Calculated properties

- Y<sub>2</sub>Sc<sub>2</sub>ZrP<sub>3</sub> (P2<sub>1</sub>/m): r2SCAN meta-GGA energy of formation -1.32 eV per atom
- olivine-type Mg2SiS4 (Pnma), S vacancy, site 8d at 0.17 0.52 0.25, in the growth that favours it most: r2SCAN with HSE06 band edges (remark: further charges may be stable) formation energy with Fermi level at valence band top (charge +2) -1.04 eV, formation energy with Fermi level at valence band top (charge +1) 0.34 eV, formation energy with Fermi level at valence band top (charge 0) 2.06 eV, formation energy with Fermi level at valence band top (charge -1) 6.29 eV, formation energy with Fermi level at valence band top (charge -2) 10.30 eV
- Ba<sub>2</sub>CoUO<sub>6</sub> (Fm-3m): r2SCAN+U and HSE06 (remark: has imaginary modes) electronic permittivity 4.38, ionic permittivity 13.8, refractive index 2.09, birefringence 0.000, reflectance below the gap 0.125, electronic polarisability 18.7 Å³ per formula unit
- TaW<sub>3</sub> (Immm): r2SCAN meta-GGA mean phonon frequency (Ta) 164 cm-1, mean phonon frequency (W) 162 cm-1
- CeV2O5 (Cmcm): HSE06 hybrid DFT sizes of the largest moments within atomic spheres (V) 1.15 μB, sizes of the largest moments within atomic spheres (Ce) 0.94 μB, sizes of the largest moments within atomic spheres (O) 0.13 μB
- EuSn<sub>2</sub>Br<sub>6</sub> (R-3m): r2SCAN+rVV10 mean Bader charge (Eu) 1.53 e, mean Bader charge (Sn) 1.19 e, mean Bader charge (Br) -0.65 e
- half-Heusler TiPtGe (F-43m), Mo substituting for Ge, 1 in 8: optB88-vdW net spin moment of the cell 2 μB, largest spin moment on one atom 0.989 μB
- Ag2Ga2Te3S (C2): HSE06 hybrid DFT electronic permittivity 8.09, refractive index 2.84, birefringence 0.044, reflectance below the gap 0.230, electronic polarisability 37.1 Å³ per formula unit
- TiCuSn (P6<sub>3</sub>/mmc): r2SCAN meta-GGA mean Bader basin volume (Ti) 12.1 Å³, mean Bader basin volume (Cu) 15.2 Å³, mean Bader basin volume (Sn) 22.6 Å³
- CsK<sub>2</sub>Fe<sub>3</sub>(P<sub>2</sub>O<sub>7</sub>)<sub>2</sub>Cl (P-1): r2SCAN+U elastic constant (C45) -1.0 GPa, elastic constant (C46) 2.2 GPa, elastic constant (C56) 3.9 GPa
- NaYbSe<sub>2</sub> (R-3m): r2SCAN meta-GGA elastic constant (C11) 82.9 GPa, elastic constant (C12) 22.8 GPa, elastic constant (C13) 25.1 GPa, elastic constant (C33) 55.1 GPa, elastic constant (C44) 23.1 GPa, elastic constant (C14) 7.7 GPa
- VMoO<sub>5</sub> (Cm): r2SCAN+U+rVV10 volume 12.9 Å³ per atom [experiment: VMoO5 (P4/n): volume = 13.30 Å³/atom (diffraction)]
- C<sub>32</sub>H<sub>26</sub>O<sub>2</sub> (P-1): r2SCAN+rVV10 shifted to the HSE06 gap calculated onset above band gap 0.00 eV, onset of direct absorption at 10 per μm 2.25 eV, direct absorption at 589 nm 0.00 per μm, efficiency of an ideal solar cell 0.5 μm thick by direct absorption 12.0 %
- LiScNiSi (F-43m), +2.4% isotropic strain within the (001) plane: Hartree-Fock energy relative to the unstrained cell 7.321 meV/atom, mean in-plane stress, positive in tension 3.304 GPa
- Ca<sub>2</sub>HfS<sub>4</sub> (Cmmm): r2SCAN meta-GGA rms displacement along one axis at 298 K (Ca) 0.097 Å, rms displacement along one axis at 298 K (Hf) 0.088 Å, rms displacement along one axis at 298 K (S) 0.089 Å
- Sr2Sn2AsP (P4mm): r2SCAN+rVV10 permittivity at 633 nm (ε1) 6.1, permittivity at 633 nm (ε2) 10